KTcBrCl6 in C2
functional: r²SCAN+rVV10
zz component of the K electric-field-gradient tensor in its principal axis system: -1.93 ×10²¹ V/m²
asymmetry parameter of the electric field gradient at K: 0.82
abs(CQ) for K: 2.81 MHz
highest-frequency K NQR line: 1.56 MHz
zz component of the Tc electric-field-gradient tensor in its principal axis system: -8.06 ×10²¹ V/m²
asymmetry parameter of the electric field gradient at Tc: 0.08

MgFeGe in P4/nmm
functional: DFT (PBEsol)
density: 5.51 g cm⁻³
energy above the lowest-energy combination of other phases: 5 meV atom⁻¹
electronic DOS g(EF): 0.29 per eV per atom

B2 HoRh
functional: r2SCAN meta-GGA
average volume per atom: 19.3 Å^3/atom
lab value: volume 19.44 Å³/atom (diffraction)

BiTaO4(010) [Pnna]/BiNbO4(010) [Pnna] interface
functional: r²SCAN+rVV10 with HSE06 band edges
conduction band offset ΔEc (positive if lower in BiNbO4): 0.15 eV